First-principles data

formula	symmetry	case	method	remark	result	observed
Ni8Ga	I4/mmm	-	r2SCAN meta-GGA	-	plasma frequency ω<sub>p</sub> 5.61 eV; v<sub>F</sub>,rms 3.83 ×10⁵ m/s; ρ<sub>0λ</sub> product 7.39 ×10⁻¹⁶ Ω m²; smallest intraband plasma frequency 5.58 eV; ω<sub>p</sub>,max 5.66 eV; best-axis ρλ 7.23 ×10⁻¹⁶ Ω m²	-
Ni<sub>5</sub>Ti	Cmmm	-	GGA-PBEsol	-	lowest ω<sub>opt</sub>(Γ) (< 0 if imaginary) 186.8 cm^-1	-
Fm-3m GeTe(100) on Ia-3 Dy2O3(110)	-	-	r2SCAN+rVV10	-	work of separation (WoS) 0.883 J/m2; minimum interfacial distance 1.87 Å; interfacial dipole shift 1.78 eV	-
I23 Bi12GeO20(110) on Ia-3 Dy2O3(110)	-	-	r2SCAN+rVV10	-	work of separation (WoS) 1.27 J/m2; minimum interfacial distance 2.18 Å; interfacial dipole shift 0.94 eV	-
SnHgCu<sub>2</sub>Se<sub>2</sub>Te<sub>2</sub>	Fmm2	-	HSE06 hybrid DFT	-	ΔE<sub>f</sub> -0.32 eV atom⁻¹	-
FeAs<sub>2</sub> (010) (Pnnm) covered by AlF<sub>3</sub> (01-12) (R-3c)	-	-	r2SCAN+rVV10 with HSE06 band edges	-	band offset VBM(film) − VBM(substrate) -5.92 eV; band offset CBM(film) − CBM(substrate) 3.50 eV	-
LaS (100) (Fm-3m)/Zn<sub>2</sub>SnO<sub>4</sub> (010) (Imma) [spinel (110)]	-	-	r2SCAN+rVV10	-	minimum interfacial distance 2.39 Å; interfacial dipole shift -2.02 eV	-
OsO<sub>4</sub>	C2/c	-	rev-vdW-DF2	-	cell volume per atom 16.2 Å³ per atom	OsO4 (C2): volume = 16.43 Å³/atom (diffraction)
CrAlIn<sub>2</sub>O<sub>6</sub>	R3	-	r2SCAN+U	-	opposite-spin valence band edge below the VBM 0.99 eV; CBM offset between the two spin channels 0.06 eV	-
Zr<sub>5</sub>Te<sub>4</sub>	I4/m	-	SG4	doubtful: it includes the strain energy of another functional's geometry	ΔE<sub>f</sub> -0.93 eV atom⁻¹	-
RhBa<sub>6</sub>S<sub>2</sub>Br<sub>3</sub>	C2/m	-	r2SCAN+rVV10	-	E above hull 16 meV atom⁻¹; cohesive energy 4.31 eV atom⁻¹; crystal density 4.87 g/cc	-
wurtzite GaP	P6<sub>3</sub>mc	-	GW (G0W0@r2SCAN)	-	computed direct band gap 2.33 eV; quasiparticle weight at the valence band maximum 0.78; QP renormalization factor Z<sub>CBM</sub> 0.80; computed electronic band gap E<sub>g</sub> with SOC included 2.31 eV; computed direct gap E<sub>g</sub>,dir with spin-orbit coupling included 2.31 eV	GaP (wurtzite, P63mc): band gap = 2.13 eV (nanostructure, 4 K)
ErPt	Pnma	-	r2SCAN meta-GGA	-	ΔE<sub>f</sub> -1.44 eV atom⁻¹	formation enthalpy = -237 kJ/mol, or -1.23 eV/atom (powder, direct synthesis calorimetry)
InTiPt<sub>2</sub>	Pmmn	-	r2SCAN meta-GGA	metallic, and in good metals electrons carry most of the heat	B/G ratio 3.40; v<sub>l</sub> 4.30 km/s; transverse elastic wave velocity v<sub>t</sub> 1.97 km/s; average sound velocity 2.22 km/s; Debye temperature (Θ<sub>D</sub>) 261 K; minimum lattice contribution to the thermal conductivity 0.71 W m⁻¹ K⁻¹	-
Ga<sub>16</sub>Co<sub>3</sub>Y<sub>4</sub>	P4/mmm	-	r2SCAN meta-GGA	-	Im ε<sub>inter</sub> at ħω = 0.5 eV 33; Im ε<sub>inter</sub> at ħω = 0.75 eV 32; Im ε<sub>inter</sub> at ħω = 1 eV 42; Im ε<sub>inter</sub> at ħω = 1.25 eV 38; Im ε<sub>inter</sub> at ħω = 1.5 eV 38; Im ε<sub>inter</sub> at ħω = 2 eV 30	-
diamond cubic Si	Fd-3m	interstitial H	HSE06 hybrid DFT	-	magnetic moment (q = +1) 0 Bohr magnetons; magnetic moment (q = -1) 0 Bohr magnetons	-
Bi<sub>4</sub>Cd<sub>5</sub>Sr	P-3m1	-	DFT-LDA	-	N(E) within ~0.2 eV of E<sub>F</sub> 0.282 states/eV per atom	-
Cr<sub>2</sub>Mg<sub>3</sub>O<sub>8</sub>	C222<sub>1</sub>	-	r2SCAN+U	-	Curie temperature (Tc) 85 K; MFA critical temperature T<sub>c</sub> 143 K; Weiss constant θ 143 K; width of the magnon spectrum 126 meV; D<sub>sw</sub> 163 meV Å²; exchange stiffness parameter 0.93 pJ/m	-
NiCoGeO<sub>4</sub>	Fd-3m	random solid solution	r2SCAN+U	-	mean absolute spin magnetic moment within Co atomic spheres 2.61 Bohr magnetons; mean absolute spin magnetic moment within Ni atomic spheres 1.70 Bohr magnetons; mean absolute spin magnetic moment within O atomic spheres 0.07 Bohr magnetons	-
V<sub>2</sub>CuO<sub>6</sub>	P-1	-	an independent-particle absorption spectrum (r2SCAN+U)	-	theoretical maximum solar cell efficiency for a film 100 nm thick 7.8 %	-
Sr3TeSe2	Immm	holes	r2SCAN with spin–orbit coupling	-	600 K Seebeck coefficient when doped to 1e+18 carriers per cubic centimeter 550 μV/K; 600 K Seebeck coefficient when doped to 1e+19 carriers per cubic centimeter 355 μV/K; 600 K Seebeck coefficient when doped to 1e+20 carriers per cubic centimeter 185 μV/K; 600 K Seebeck coefficient when doped to 1e+21 carriers per cubic centimeter 72 μV/K	-
YbPo (111) surface	Fm-3m	top layer half a plane of Yb, then Po	r2SCAN+rVV10	-	half the trace of the surface stress tensor (tensile positive) -0.4 N/m	-
Ba7Co2Ta3Nb2O21	R-3m	-	r2SCAN meta-GGA	-	ΔE<sub>f</sub> -3.02 eV atom⁻¹	-
C<sub>11</sub>H<sub>12</sub>FIN<sub>4</sub>O<sub>3</sub>	P1	P = 1 GPa	vdW-DF3-opt1	-	hole effective mass (harmonic mean over directions) 2.083 mₑ	-
Cu<sub>3</sub>HgAg<sub>3</sub>Pt	Pmmm	-	r2SCAN meta-GGA	doubtful: the cell and its end members may not have kept one structure	excess enthalpy over a mechanical mixture of Pmmm PtHg<sub>4</sub>Cu<sub>3</sub> and Pmmm PtAg<sub>4</sub>Cu<sub>3</sub> -12.32 meV atom⁻¹	-
SnAlY<sub>2</sub>	Amm2	-	r2SCAN meta-GGA	-	Im ε<sub>inter</sub> at ħω = 3 eV 12; Im ε<sub>inter</sub> at ħω = 5 eV 12	-
W<sub>2</sub>AgYO<sub>8</sub>	C2/m	-	r2SCAN meta-GGA	-	incompressibility 115 GPa	-
SiGe (110) (F-43m)/GaSb (110) (F-43m)	-	-	r2SCAN+rVV10	-	work of separation (WoS) 1.34 J/m2; minimum interfacial distance 2.41 Å	-
Fr<sub>2</sub>PI<sub>5</sub>	I4mm	-	PET-MAD-S 1.6 (machine-learned potential)	-	incompressibility 11 GPa	-
PuAgCl<sub>6</sub>	R-3	-	r2SCAN+rVV10	-	effective mass of electrons in the (001) plane 44 mₑ; electron effective mass m<sub>e</sub>* along the c direction 15 mₑ	-
Mg2(SeO3)F2	Pnma	-	r2SCAN meta-GGA	-	conduction-band Fröhlich electron–phonon coupling constant 5.70; Fröhlich α (holes) 8.02; mean polar LO phonon energy 67 meV	-
PtS2Cl6	P-1	-	rVV10	without LO-TO splitting	highest-frequency Γ mode without LO–TO splitting 447 cm^-1	-